Calculated properties

hexagonal palladium monotelluride, at 1 GPa by rev-vdW-DF2 -> calculated band-gap energy 0.0 eV [observed: PdTe (P63/mmc) at ambient pressure: band gap = 0 eV (a metal, no gap)]
orthorhombic CrGe2La (space group Cmcm, no. 63) by PBE -> N(E) within ~0.2 eV of EF 0.617 states/eV per atom, spin polarization near EF -13.52 %, maximum local spin moment 3.067 Bohr magnetons
trigonal H6K3Pt (space group P-3m1, no. 164) by r2SCAN -> calculated density 2.52 g/cm³, E_coh 2.61 eV/atom
LiNbO3-type zinc metagermanate (space group R3c, no. 161) by TASK -> calculated energy difference ΔEg between the smallest direct and fundamental band gaps in TASK 0.00 eV
trigonal Fe3Rh2Sn (space group P-3m1, no. 164) by r2SCAN+rVV10, from the Fermi surface -> mean plasma frequency 4.81 eV
InAs–GaAs alloy (47% GaAs) doped with Zn to 10^16.1 cm⁻³, grown at 500 °C, anion share 0.2 and a hydrogen partial pressure of 10^−1 bar, with a post-growth anneal at 400 °C by VASP (PBEsol) (remark: in holes, at the solubility limit) -> log10 of the maximum achievable doping in cm⁻³ 19.94
monoclinic C2MnN2 (space group C2/m, no. 12) by r2SCAN+rVV10 -> calculated density 2.48 g/cm³, formation energy ΔEcp relative to the most competing phases 569 meV atom⁻¹, E_coh 5.40 eV/atom
Al3Cu2Ni, film, in (10-10) orientation,, about 7 Å thick ({211} on the underlying cubic axes), with Co for the outermost Al by PBEsol -> WF 4.9 eV